r²SCAN run on Pt5AgSi (P4/mmm) finished: net magnetic moment μ = 0.00 μB/atom
PBEsol run on AuZn2Ag (P4/mmm) finished: reflectance at 589 nm = 65.73 %, real part of the complex refractive index at 589 nm = 1.386, imaginary refractive index (589 nm) = 3.238, real part of the complex refractive index at 193 nm = 1.162, imaginary refractive index (193 nm) = 1.319
r²SCAN run on CaAlAsO (P6_3mc) finished: energy above hull (E_hull) = 44 meV atom⁻¹, cohesive energy E_c = 4.92 eV per atom, mass density = 3.54 g/cm3
MACE-MPA-0 (machine-learned potential) run on MnPdGa2 (P4/mmm) (remark: not the ground state) finished: compression modulus = 111 GPa
r²SCAN run on NaCl-type lutetium nitride finished: energy above hull (E_hull) = 0.0 meV atom⁻¹, cohesive energy E_c = 6.63 eV per atom, mass density = 11.81 g/cm3; vs experiment: density 11.59 g/cm³ (cubic, theoretical)
PBEsol with spin–orbit coupling run on C40 tantalum disilicide (P6_422) finished: electron-phonon coupling parameter λ_ep = 0.40, percentage of the electron-phonon coupling constant λ from the three lowest branches = 30 %, superconducting critical temperature T_c = 0.44 K, anisotropic superconducting transition temperature = 0.46 K, T_c^McMillan = 0.52 K, critical temperature T_c estimated with the Allen–Dynes equation = 0.52 K; vs experiment: superconducting temperature 0.353 K
r²SCAN run on RhTi6N4 (Cmcm) finished: Fermi-level DOS projected onto Rh 4d orbitals (per eV per Rh atom) = 0.42, Fermi-level DOS projected onto Ti 3d orbitals (per eV per Ti atom) = 0.74, Fermi-level DOS projected onto N 2p orbitals (per eV per N atom) = 0.080
r2SCAN+rVV10 run on Ti3Se4(11-20)/BaGeO3(001) interface finished: minimum atom–atom distance between film and substrate = 1.95 Å, dipole potential step across the interface = 2.18 eV
r²SCAN run on Mg3PtO5 (Pmn2_1), without spin polarization finished: formation energy from the elements = -2.15 eV per atom
r2SCAN+rVV10 run on amorphous indium-tin-selenium (19 at.% In, 11 at.% Sn and 70 at.% Se) (remark: a learned potential made the glass; this method failed its lab check; its conductivities tend to be low) finished: thermal conductivity at 300 K from Allen-Feldman theory = 0.175 W m⁻¹ K⁻¹, D_th at 300 K = 0.127 mm²/s
r2SCAN+rVV10 with HSE06 band edges run on NaLuS2(0001) with a MgCN2(01-12) overlayer finished: valence-band edge of the film above that of the substrate = -1.92 eV, conduction-band edge of the film above that of the substrate = -0.14 eV
r2SCAN with spin–orbit coupling run on Ag2SiS3 (Cmc21), holes finished: largest ratio of power factor to scattering time at 300 K = 7.4 ×10¹⁰ W/(m K² s), largest ratio of power factor to scattering time at 600 K = 18 ×10¹⁰ W/(m K² s), largest ratio of power factor to scattering time at 900 K = 29 ×10¹⁰ W/(m K² s)
r2SCAN+rVV10 shifted to the HSE06 gap run on Na3Sr3GaAs4 (P6_3mc) finished: calculated excess of the optical onset over the energy gap = 0.22 eV, direct absorption onset at α = 10 μm⁻¹ = 2.53 eV, optical absorption coefficient for vertical transitions at a wavelength of 589 nm = 3.4 per μm, theoretical maximum power conversion efficiency of a 0.5 μm thick solar cell from direct absorption = 27.1 %
r2SCAN+D3(BJ)-ATM run on Ag2TeI4 (I4/m) finished: lowest zone-center optical phonon frequency (negative if imaginary) = 33.49 1/cm, average electronic part of the relative permittivity = 6.340, mean long-wavelength refractive index = 2.518
r²SCAN run on Ti2Nb8Rh (C2/m) finished: reflectivity at 450 nm = 56 %, reflectivity at 550 nm = 59 %, reflectivity at 633 nm = 65 %, reflectivity at 650 nm = 66 %
r²SCAN run on LaO(O2) (Cmcm) finished: formation energy from the elements = -2.30 eV per atom
r2SCAN+U run on Mn6SbO12 (R-3), evaluated at temperature T = 300 K (remark: metallic, and in good metals electrons carry most of the heat; the lattice part leaves out scattering by electrons, so may be too high) finished: single-grain lattice thermal conductivity κ_l (a axis, 100 nm grain) = 2.6 W m⁻¹ K⁻¹, phonon thermal conductivity in the b direction inside one 100 nm grain = 2.6 W m⁻¹ K⁻¹, lattice contribution to the thermal conductivity along c within one grain of size 100 nm = 2.0 W m⁻¹ K⁻¹
r²SCAN run on RuSiO4 (I4_1md) finished: net magnetic moment μ = 0.00 μB/atom
r²SCAN run on Cu3Au-type Pt3In finished: volume per atom = 16.2 Å3/atom; vs experiment: volume 15.86 Å³/atom (diffraction)
r2SCAN+rVV10 run on rock-salt scandium antimonide (Fm-3m) finished: volume per atom = 25.1 Å3/atom; vs experiment: volume 25.05 Å³/atom (diffraction)
r²SCAN run on Zr4Pt (I4/m) finished: zz component of the Zr electric-field-gradient tensor in its principal axis system = 5.38 ×10²¹ V/m², η_Q(Zr) = 0.07, absolute value of the nuclear quadrupole coupling constant of zirconium = 22.9 MHz, Zr NQR frequency ν_NQR (highest line) = 6.87 MHz
LDA run on Ag10PtAu (Fmmm) finished: calculated band-gap energy = 0.00 eV
r²SCAN run on Ga3Al2As5 (R3m) finished: lowest zone-center optical phonon frequency (negative if imaginary) = 46.49 1/cm, κ_l,avg (300 K) = 35.92 W m⁻¹ K⁻¹, phonon thermal conductivity perpendicular to the c-axis at 300 K = 40.77 W m⁻¹ K⁻¹, lattice thermal conductivity (κ_xx + κ_yy + κ_zz)/3 at 300 K with one isotope per element = 36.55 W m⁻¹ K⁻¹
SevenNet-0+D3(BJ) (machine-learned potential) run on oxammite (C2H10N2O5) finished: volume per atom = 8.1 Å3/atom; vs experiment: volume 8.30 Å³/atom (diffraction)